{"formula": "MgCo2O4 (H1_1 (spinel type), Fd-3m, Z = 8, diffraction)", "source": "measured", "cell volume V": "537.4 Å³, or 9.60 Å³ per atom"}
{"formula": "MgFe2O4 (spinel, Fd-3m, Z = 8, synthetic)", "source": "measured", "cell volume V": "589.1 Å³, or 10.52 Å³ per atom"}
{"formula": "Tl2S (R3, hexagonal axes, 81 atoms per cell, diffraction)", "source": "measured", "cell volume V": "2325 Å³, or 28.71 Å³ per atom"}
{"formula": "RbCl (Fm-3m, 8 atoms per cell)", "source": "measured", "cell volume V": "281 Å³, or 35.13 Å³ per atom"}
{"formula": "SrSiO3 (C2/c, 60 atoms per cell, 293 K, diffraction)", "source": "measured", "cell volume V": "892.1 Å³, or 14.87 Å³ per atom"}
{"formula": "Si (Cmcm, 24 atoms per cell, single crystal, 100 K, single-crystal X-ray diffraction)", "source": "measured", "cell volume V": "514.7 Å³, or 21.45 Å³ per atom"}
{"formula": "Ba2Cu7As6O24 (P-1, Z = 1, diffraction)", "source": "measured", "cell volume V": "499.9 Å³, or 12.82 Å³ per atom"}
{"formula": "LuRh2 (Fd-3m, 24 atoms per cell, diffraction)", "source": "measured", "cell volume V": "407.9 Å³, or 16.99 Å³ per atom"}
{"formula": "GeS (orthorhombic layered, Pnma, Z = 4, single crystal, 300 K, single-crystal XRD)", "source": "measured", "cell volume V": "164.5 Å³, or 20.57 Å³ per atom"}
{"formula": "C12H14N4O6Zn (P-1, Z = 1, 273 K, diffraction)", "source": "measured", "cell volume V": "382.4 Å³, or 10.34 Å³ per atom"}
{"formula": "CoC4N9H5 (P21/c, Z = 4, 293 K, diffraction)", "source": "measured", "cell volume V": "823.1 Å³, or 10.83 Å³ per atom"}
{"formula": "TbZn (CsCl type, Pm-3m, Z = 1, 298 K)", "source": "measured", "cell volume V": "45.73 Å³, or 22.86 Å³ per atom"}
{"formula": "DyGa2 (P6/mmm, Z = 1, diffraction)", "source": "measured", "cell volume V": "62.09 Å³, or 20.70 Å³ per atom"}
{"formula": "NaSO4 (P-1, 12 atoms per cell, 150 K, diffraction)", "source": "measured", "cell volume V": "151.9 Å³, or 12.66 Å³ per atom"}
{"formula": "SiO2 (LHP tridymite, P6322, 12 atoms per cell, high-temperature phase, listed with 400 C)", "source": "measured", "cell volume V": "182.4 Å³, or 15.20 Å³ per atom"}
{"formula": "Si3N4 (P63/m, Z = 2, diffraction)", "source": "measured", "cell volume V": "145.8 Å³, or 10.42 Å³ per atom"}